Task: estimate the MACE-MPA-0 (machine-learned potential) result for Sc3ZnN (Cmcm).
Answer: volume 17.2 Å³/atom

Q: What does DFT-PBEsol give for Ta3In (P4/mmm)?
A: The volume is 18.4 Å³/atom.

Task: estimate the r²SCAN+rVV10 result for Cs2SrBr2Cl2 (I4/mmm).
Answer: volume 40.2 Å³/atom

Q: What does MACE-MPA-0 (machine-learned potential) give for BaCaPd4Zn4 (Cmmm)?
A: The volume is 20.8 Å³/atom.

Q: What does r²SCAN+rVV10 give for Ti6W7S26 (Cm) (ISPIN = 1)?
A: The volume is 18.6 Å³/atom.

Q: What does DFT-r2SCAN give for Au3SiBi (Imma)?
A: The volume is 21.0 Å³/atom.

Q: What does r²SCAN+rVV10 give for LaNiCuGa (R3m) (uniaxially strained by -3% along [1-100])?
A: The volume is 18.5 Å³/atom.

Q: What does DFT-HSE06 give for CsN3 (P4/mmm)?
A: The volume is 23.4 Å³/atom.

Task: estimate the DFT-r2SCAN result for CsO2Cl (Cmcm) (biaxially strained by +3% in the (100) plane).
Answer: volume 23.6 Å³/atom

Task: estimate the r²SCAN+rVV10 result for K2Pb2SeS2 (C2/m).
Answer: volume 32.1 Å³/atom

Q: What does DFT-r2SCAN give for BaMn4O8 (I4/m)?
A: The volume is 10.9 Å³/atom.

Task: estimate the r²SCAN+rVV10 result for NbTe2 (P-6m2).
Answer: volume 27.5 Å³/atom
Experimentally, NbTe2 (C2/m) has a volume of 26.20 Å³/atom (diffraction).